Computed values

Calculations on Ca2IrZnN (P4/mmm) with r²SCAN yield a bare Drude plasma energy of 4.17 eV, a smallest eigenvalue of the unscreened plasma frequency tensor of 4.08 eV, a ħω of the lowest plasmon of 8.80 eV, a plasmonic quality factor −ε1/ε2 at 633 nm of 0.67 and a fraction of incident sunlight absorbed by an opaque specimen of 42 %. With HSE, we obtain for Tl4CePm3S8 (R-3m) (remark: 4f levels left out) a calculated Eg of 2.24 eV. With r2SCAN with HSE06 band edges, we obtain for a sulfur vacancy in SrAgSF (P4/nmm) (remark: further charges may be stable; The perfect crystal gains by a distortion that a defect or a carrier set off in another calculation, so it is probably unstable at 0 K, and these numbers are for the undistorted form) a number of unpaired spins in charge state +2 of 0.00, a number of unpaired spins in charge state +1 of 1 and a number of unpaired spins in charge state 0 of 0.00. With PBEsol+DMFT, we obtain for AgCuAsO4 (I-4) (+1.5% shear strain between [100] and [001]) a largest screened d-shell local moment in the paramagnetic phase of 0.888 μ_B and a largest equal-time local magnetic moment of any d shell of 0.961 μ_B. Calculations on Tl3UF8 (I4/mmm) with r2SCAN+U yield a net spin moment of 0.08 Bohr magnetons per atom. With HSE, we obtain for interstitial H in GeSiS3 (P21/c) a charge-state transition level (+/-) referenced to the VBM of 1.47 eV and a charge-state transition level (+/-) under the CBM of 1.42 eV. Calculations on ZnCrP2O7 (P-1) with r2SCAN+U yield a net spin moment of 0.00 Bohr magnetons per atom. With HSE06 + SOC, we obtain for In0.75Al0.125Ga0.125As0.1875P0.8125/InxAl1−xAs (x = 0.5) (substrate: In0.625Al0.375As(001)) a barrier height for electrons going from In0.75Al0.125Ga0.125As0.1875P0.8125 to In0.5Al0.5As of 0.111 eV, a barrier height for holes going from In0.75Al0.125Ga0.125As0.1875P0.8125 to In0.5Al0.5As of -0.0561 eV, a calculated bandgap of In0.75Al0.125Ga0.125As0.1875P0.8125 of 1.30 eV and a calculated bandgap of In0.5Al0.5As of 1.35 eV. With rMS-RPBEl, we obtain for TaIr2Co (Ama2) a mean density of states in a window of roughly ±0.2 eV centred on EF of 0.516 states/eV per atom. Calculations on mobile holes (h⁺) in CuPt2S4 (P2/m) with r2SCAN + SOC (remark: The undoped crystal's own electrons and holes change the coefficient by 10 μV/K or more up to 10¹⁹ per cm³ at 600 K and up to 10²⁰ at 900 K, and the second set's often at heavier doping and lower temperature too. Those values, of which some even have their sign reversed, hang on the gap, and on giving electrons and holes the same relaxation time. r2SCAN usually makes a gap too narrow. HSE06 gives these bands a gap of 0.98 eV) yield a Seebeck coefficient at 600 K and a carrier concentration of 1e+18 cm⁻³ of -35 μV/K, a Seebeck coefficient at 600 K and a carrier concentration of 1e+19 cm⁻³ of 347 μV/K, a Seebeck coefficient at 600 K and a carrier concentration of 1e+20 cm⁻³ of 258 μV/K and a Seebeck coefficient at 600 K and a carrier concentration of 1e+21 cm⁻³ of 117 μV/K. With r2SCAN+rVV10, we obtain for a ZrSi2 (021) [Cmcm]/YCuS2 (100) [Pnma] stack (remark: this method failed a lab check: work of separation) a work of separation (WoS) of 0.845 J m⁻². Calculations on ordered Mg0.5Cd0.5S0.75Se0.25 (P3m1) with PET-OMat-S (machine-learned potential) yield a volume of 25.5 Å3/atom. Calculations on Ir2CoAl3 (P4/mmm) with PET-OMat-S (machine-learned potential) yield a lowest ω_opt(Γ) (< 0 if imaginary) of 94.55 1/cm. Calculations on CeCdAsO (P4/nmm) (at 300 K) with r²SCAN yield a 50% thermal conductivity accumulation frequency at 100 nm grain size of 57 1/cm and a 90% thermal conductivity accumulation frequency at 100 nm grain size of 288 1/cm. Calculations on Co2PdPt8 (C2/m) with r²SCAN yield a bare plasma frequency ωpl of 4.11 eV, a √⟨v_F²⟩ of 3.19 ×10⁵ m/s, a figure of merit ρ0λ of 11.0 ×10⁻¹⁶ Ω m², a minimum plasma energy ħω_p of 3.74 eV, a maximum plasma frequency of 4.29 eV and a resistivity scaling figure of merit ρλ for the best axis of 9.67 ×10⁻¹⁶ Ω m². With HSE, we obtain for Ba8FeNb6O24 (C2/m) a calculated smallest direct gap of 2.13 eV. Calculations on LaIrSiN (P4/nmm) with r²SCAN yield a DOS at the Fermi level of 0.26 per eV per atom. Calculations on AcRh2O6 (P-31m) with r²SCAN yield an electron effective mass of 13.00 m_0. Calculations on ScZrPt4Ga2 (P-6m2) with r²SCAN yield an abs(CQ) for Zr of 24.2 MHz, a highest zero-field quadrupole resonance frequency of the Zr nuclei of 7.25 MHz, a Ga-site Vzz of 10.3 ×10²¹ V/m², an electric field gradient asymmetry η at the gallium nucleus of 0.00, an abs(CQ) for Ga of 42.7 MHz and a highest zero-field quadrupole resonance frequency of the Ga nuclei of 21.4 MHz. Experiment gives La2Zr2O7 (Fd-3m) a volume of 14.35 Å³/atom (diffraction). Calculations on La2Zr2O7 (Cmc21) with r²SCAN yield a volume of 14.8 Å3/atom. Calculations on CaAuSb (R3m) with r2SCAN+rVV10 yield a closest Au–Sb contact distance of 2.70 angstrom and a closest Ca–Au contact distance of 2.94 angstrom. With r²SCAN, we obtain for TiCrAs (0001) (P-62m) (top layer Cr3As2, then Ti3As) a vacuum work function of 4.14 eV. With rev-vdW-DF2, we obtain for YFeSi (100) (P4/nmm) (12.0 Å film) a vacuum work function of 3.76 eV. Calculations on SnC (P-6m2) with HSE yield a calculated Eg of 0.00 eV.